Q: What does r2SCAN+U give for CrZrSbO6 (P42nm)?
A: The lattice vibrational entropy at 50 K is 5.4 J/(mol K), the lattice vibrational entropy at 100 K is 28.8 J/(mol K), the lattice vibrational entropy at 200 K is 90.0 J/(mol K), the lattice vibrational entropy at 298 K is 147.6 J/(mol K), the lattice vibrational entropy at 600 K is 279.0 J/(mol K) and the lattice vibrational entropy at 1000 K is 387.9 J/(mol K).

Task: estimate the PBEsol+DMFT result for tetragonal Mn2C (#140) (on the lattice of Mn2B).
Answer: Sommerfeld parameter γ 18.801 mJ/(mol K²)

Q: What does r2SCAN meta-GGA give for monoclinic Ga3Cu7Ca2 (#10)?
A: The E above hull is 0.0 meV per atom, the energy of cohesion is 3.58 eV atom⁻¹, the DOS(EF) is 0.43 per eV per atom, the bare Sommerfeld coefficient is 12.1 mJ/(mol K²) and the theoretical density is 6.54 g/cm3.

Q: What does r2SCAN meta-GGA give for tetragonal AuCuTiZr (#99)?
A: The E above hull is 66 meV per atom, the energy of cohesion is 4.75 eV atom⁻¹, the DOS(EF) is 0.60 per eV per atom, the bare Sommerfeld coefficient is 5.64 mJ/(mol K²), the theoretical density is 9.72 g/cm3 and the formation energy per atom including spin-orbit coupling is -0.340 eV atom⁻¹.

Task: estimate the PBEsol+DMFT result for tetragonal Ni2TaSi2 (#139).
Answer: Sommerfeld parameter γ 4.860 mJ/(mol K²)

Q: What does r2SCAN meta-GGA give for tetragonal GdSbS (#129)?
A: The E above hull is 1 meV per atom, the energy of cohesion is 4.78 eV atom⁻¹, the DOS(EF) is 0.09 per eV per atom, the bare Sommerfeld coefficient is 0.66 mJ/(mol K²), the theoretical density is 7.09 g/cm3 and the formation energy per atom including spin-orbit coupling is -1.608 eV atom⁻¹.

Q: What does r2SCAN meta-GGA give for hexagonal RuFe3Hf2 (#194)?
A: The E above hull is 110 meV per atom, the energy of cohesion is 5.81 eV atom⁻¹, the DOS(EF) is 0.52 per eV per atom, the bare Sommerfeld coefficient is 7.44 mJ/(mol K²), the theoretical density is 11.59 g/cm3 and the formation energy per atom including spin-orbit coupling is -0.312 eV atom⁻¹.

Task: estimate the r2SCAN+U+rVV10 result for triclinic MnAg2CsCl6 (#2).
Answer: E above hull 71 meV per atom, DOS(EF) 0.39 per eV per atom, bare Sommerfeld coefficient 9.1 mJ/(mol K²) and theoretical density 3.37 g/cm3

Task: estimate the r2SCAN+rVV10 result for monoclinic SnMnSe3 (#11).
Answer: E above hull 52 meV per atom, energy of cohesion 3.59 eV atom⁻¹, DOS(EF) 0.35 per eV per atom, bare Sommerfeld coefficient 4.05 mJ/(mol K²), theoretical density 5.73 g/cm3 and formation energy per atom including spin-orbit coupling -0.583 eV atom⁻¹

Experiment gives Au2Sc (I4/mmm) a formation enthalpy of -250.2 kJ/mol, or -0.8644 eV/atom (high-temperature direct synthesis calorimetry).
Q: What does r2SCAN meta-GGA give for tetragonal Au2Sc (#139)?
A: The E above hull is 0.0 meV per atom, the energy of cohesion is 4.50 eV atom⁻¹, the DOS(EF) is 0.34 per eV per atom, the bare Sommerfeld coefficient is 2.40 mJ/(mol K²), the theoretical density is 13.27 g/cm3 and the formation energy per atom including spin-orbit coupling is -0.895 eV atom⁻¹.

Q: What does r2SCAN meta-GGA give for TbMgNi (Cmcm)?
A: The constant-volume heat capacity (Cv, 50 K) is 27.9 J/(mol K), the constant-volume heat capacity (Cv, 100 K) is 54.0 J/(mol K), the constant-volume heat capacity (Cv, 200 K) is 68.4 J/(mol K), the constant-volume heat capacity (Cv, 298 K) is 71.7 J/(mol K), the constant-volume heat capacity (Cv, 600 K) is 74.1 J/(mol K) and the constant-volume heat capacity (Cv, 1000 K) is 74.7 J/(mol K).

Task: estimate the PET-OMAD-S (machine-learned potential) result for cubic SnAl3Pd2 (#224).
Answer: linear CTE α_avg (300 K) 8.138 ppm/°C, mode-averaged Grüneisen parameter at room temperature 1.207, Cp(300 K) 140.46 J/(mol K) and absolute entropy at 298.15 K 185.70 J/(mol K)

Task: estimate the r2SCAN meta-GGA result for antiperovskite InDy3N.
Answer: lattice vibrational entropy at 50 K 25.0 J/(mol K), lattice vibrational entropy at 100 K 72.5 J/(mol K), lattice vibrational entropy at 200 K 139.0 J/(mol K), lattice vibrational entropy at 298 K 184.0 J/(mol K), lattice vibrational entropy at 600 K 267.5 J/(mol K) and lattice vibrational entropy at 1000 K 330.5 J/(mol K)

Task: estimate the r2SCAN meta-GGA result for tetragonal In6Pt4Sr (#121).
Answer: E above hull 15 meV per atom, energy of cohesion 4.23 eV atom⁻¹, DOS(EF) 0.44 per eV per atom, bare Sommerfeld coefficient 11.6 mJ/(mol K²), theoretical density 10.42 g/cm3 and formation energy per atom including spin-orbit coupling -0.670 eV atom⁻¹

Q: What does r2SCAN meta-GGA give for Ag2HfIn (Fm-3m)?
A: The E above hull is 80 meV per atom, the energy of cohesion is 3.67 eV atom⁻¹, the DOS(EF) is 0.33 per eV per atom, the bare Sommerfeld coefficient is 3.12 mJ/(mol K²), the theoretical density is 11.13 g/cm3 and the formation energy per atom including spin-orbit coupling is -0.048 eV atom⁻¹.

Q: What does r2SCAN meta-GGA give for triclinic VTi5S10 (#2)?
A: The E above hull is 2 meV per atom, the energy of cohesion is 5.15 eV atom⁻¹, the DOS(EF) is 0.34 per eV per atom, the bare Sommerfeld coefficient is 13.0 mJ/(mol K²) and the theoretical density is 3.43 g/cm3.

Q: What does r2SCAN meta-GGA give for orthorhombic Pd4MoNb (#47)?
A: The E above hull is 68 meV per atom, the energy of cohesion is 5.00 eV atom⁻¹, the DOS(EF) is 0.63 per eV per atom, the bare Sommerfeld coefficient is 8.88 mJ/(mol K²) and the theoretical density is 11.21 g/cm3.

Task: estimate the r2SCAN+rVV10 result for tetragonal Ag3ScBa2Sb4 (#115).
Answer: E above hull 94 meV per atom, energy of cohesion 3.64 eV atom⁻¹, DOS(EF) 0.45 per eV per atom, bare Sommerfeld coefficient 10.5 mJ/(mol K²), theoretical density 6.77 g/cm3 and formation energy per atom including spin-orbit coupling -0.701 eV atom⁻¹

Task: estimate the r2SCAN+rVV10 result for a-Ti15.7Nb10.8Ta4.3O69.2 (remark: a learned potential made the glass).
Answer: S_vib(300 K) 2.21 k_B per atom and zero-point energy 73.3 meV per atom

When CaPd2As2 (I4/mmm) is measured, the heat capacity is 123 J/(mol K) (300 K, relaxation calorimetry).
Task: estimate the r2SCAN meta-GGA result for CaPd2As2 (I4/mmm).
Answer: constant-volume heat capacity (Cv, 50 K) 52.0 J/(mol K), constant-volume heat capacity (Cv, 100 K) 92.5 J/(mol K), constant-volume heat capacity (Cv, 200 K) 115.0 J/(mol K), constant-volume heat capacity (Cv, 298 K) 120.0 J/(mol K), constant-volume heat capacity (Cv, 600 K) 123.5 J/(mol K) and constant-volume heat capacity (Cv, 1000 K) 124.5 J/(mol K)

Q: What does PBEsol+DMFT give for the (110) tetragonal CoRuZrSc surface (#99) (4.5 Å film)?
A: The Sommerfeld parameter γ is 7.228 mJ/(mol K²).

Task: estimate the r2SCAN meta-GGA result for Pd3Bi with gold occupying 5 out of 24 palladium sites.
Answer: excess volume relative to the pure elements -13.7 %, formation enthalpy -0.217 eV/atom and energy relative to the lowest-energy decomposition products 0.0094 eV/atom

Task: estimate the r2SCAN meta-GGA result for La2Ag4Zn5 (Fmmm).
Answer: E above hull 37 meV per atom, energy of cohesion 2.69 eV atom⁻¹, DOS(EF) 0.45 per eV per atom, bare Sommerfeld coefficient 11.7 mJ/(mol K²) and theoretical density 7.72 g/cm3

Task: estimate the r2SCAN meta-GGA result for tetragonal BeHgS2 (#122).
Answer: lattice vibrational entropy at 50 K 20.4 J/(mol K), lattice vibrational entropy at 100 K 43.6 J/(mol K), lattice vibrational entropy at 200 K 83.6 J/(mol K), lattice vibrational entropy at 298 K 115.2 J/(mol K), lattice vibrational entropy at 600 K 178.4 J/(mol K) and lattice vibrational entropy at 1000 K 228.0 J/(mol K)